[r²SCAN+rVV10] In2BiSe (I41/amd, no. 141): real part of the dielectric function at 633 nm = 5.6, absorptive part ε2 of the complex permittivity for 633 nm light = 23
[TM] FrRb3Br4 (Cmmm, no. 65) (remark: doubtful): harmonic average of the effective mass of holes over crystal directions = 1.753 m0
[r²SCAN] SmRe4Si2 (P42/mnm, no. 136): ρ_calc = 14 g/cc
[HSE06] Ba4Se2IBr (P2/m, no. 10): calculated band gap with SOC = 0.00 eV
[r²SCAN] Mn2Pd5Sb (Pbam, no. 55): net spin moment = 0.00 μB per atom
[r²SCAN] NaH3As2O7 (C2/m, no. 12): shortest H–O bond length = 0.97 Å, shortest As–O bond length = 1.62 Å, shortest Na–O bond length = 2.29 Å
[HSE06] Bi3Mg2Sb3O14 (R-3m, no. 166): high-frequency relative permittivity = 4.56, refraction index = 2.14, linear birefringence = 0.008, reflectance in the transparent region below the gap = 0.131, high-frequency polarizability α∞ = 36.3 Å³ per formula unit
[LAK] Rb2SiP2 (Ibam): net spin moment = 0.00 μB per atom
[HSE06] Ti3GeO8 (C222, no. 21), Cl_{O} center, site 8l at 0.25 0.46 0.75 (remark: further charges may be stable): (+/0) charge transition level above the VBM = 3.66 eV, donor ionization energy (+/0) = 0.31 eV
[r²SCAN] Fr3(SO4)2 (C2/m): S-site Vzz = 1.21 ×10²¹ V/m², η of the EFG at S = 0.58, absolute value of the nuclear quadrupole coupling constant of sulfur = 2.02 MHz, frequency of the uppermost S NQR line = 1.07 MHz
[HSE06] Ca9Y3Co4O24 (P1): calculated Eg = 1.51 eV
[r²SCAN] Yb2Zn17 (R-3m, no. 166): average interband dielectric loss factor ε″ over the 800–2500 nm band = 63
[HSE06] Rb8Ga5H15 (Fd-3, no. 203): calculated Eg = 3.67 eV
[r²SCAN+rVV10] amorphous Si20.6Ge8.5Nb3.6O67.3 (remark: a learned potential made the glass): density d = 2.84 g/cc
[HSE06 with spin–orbit coupling] GaAs/MgS interface, pseudomorphic on GaAs(110) (remark: this method failed a lab check: barrier for electrons): conduction band offset of MgS with respect to GaAs = 0.534 eV
[r²SCAN] Sr2ZrAlO6 (I4/mmm, no. 139), N_{O} center, 1 in 18: DOS within ~0.4 eV of EF = 0.455 states/eV per atom
[r²SCAN] HfTiSnO6 (P42nm, no. 102), at 300 K: lattice thermal conductivity along the a axis = 8.1 W/m·K, lattice thermal conductivity κl in the b direction = 8.1 W/m·K, lattice thermal conductivity along the c axis = 8.2 W/m·K
[r²SCAN] Ca3Ir4Ga4 (I-43m, no. 217): V/N = 20.1 Å^3/atom
[r²SCAN] Ag6Zn2Ga3 (R-3m, no. 166): imaginary part of the interband dielectric function at 3 eV = 4.5, imaginary part of the interband dielectric function at 5 eV = 3.5
[r²SCAN] ZrCo2Si2 (I4/mmm, no. 139), (001) face: r²SCAN adsorption energy E_ads of molecularly adsorbed H2 = -0.29 eV
[r²SCAN+rVV10] C4H8CuF2N2O2 (P21/c, no. 14): electron effective mass at 18° from c* = 39 m0
[r²SCAN] Pd5In3 (Pbam, no. 55): V/N = 16.7 Å^3/atom; vs observed: volume 16.35 Å³/atom (diffraction)
[PBEsol] Hg3ZnSe3Te (Pmm2, no. 25): enthalpy of formation = -0.26 eV per atom
[r²SCAN] BaCuPuS3 (Cmcm, no. 63): convex hull distance ΔE_hull = 0.0 meV atom⁻¹, cohesive energy of the solid = 4.87 eV per atom, ρ_calc = 6.24 g/cc, formation energy with SOC = -1.850 eV per atom
[r²SCAN+U+rVV10 shifted to the HSE06 gap] KCaVBr6 (C2/c): long-wavelength index of refraction = 1.79, high-frequency relative permittivity = 3.21, refractive index at 589 nm = 1.84, birefringence in the long-wavelength limit = 0.017, Δn(589 nm) = 0.023, Abbe coefficient = 18
[r²SCAN] Na10YbSn12 (I-43m): effective mass of electrons = 0.58 m0
[r²SCAN] Zr6Ni7Sn6 (C222, no. 21), (041) face: surface energy = 1.94 J/m^2
[r²SCAN] ScZrRuCu (P4mm, no. 99): shortest Zr–Ru bond length = 2.76 Å, shortest Sc–Cu bond length = 2.82 Å
[r²SCAN] Mg8CuZn4 (I4/m, no. 87): real part of the dielectric function at 633 nm = -32, absorptive part ε2 of the complex permittivity for 633 nm light = 12
[r²SCAN] Ti4CdC3 (P63/mmc, no. 194): V/N = 12.6 Å^3/atom
[r²SCAN] ErPdAl (P-62m): a-axis plasma energy = 3.8 eV, ħω_p,c = 5.7 eV
[r²SCAN] SrIn2O4 (Ama2, no. 40), +0.75% biaxial strain in the (001) plane: longest In bond length in the first coordination shell = 2.077 Å, relative change in the (001) interplanar spacing = -0.404 %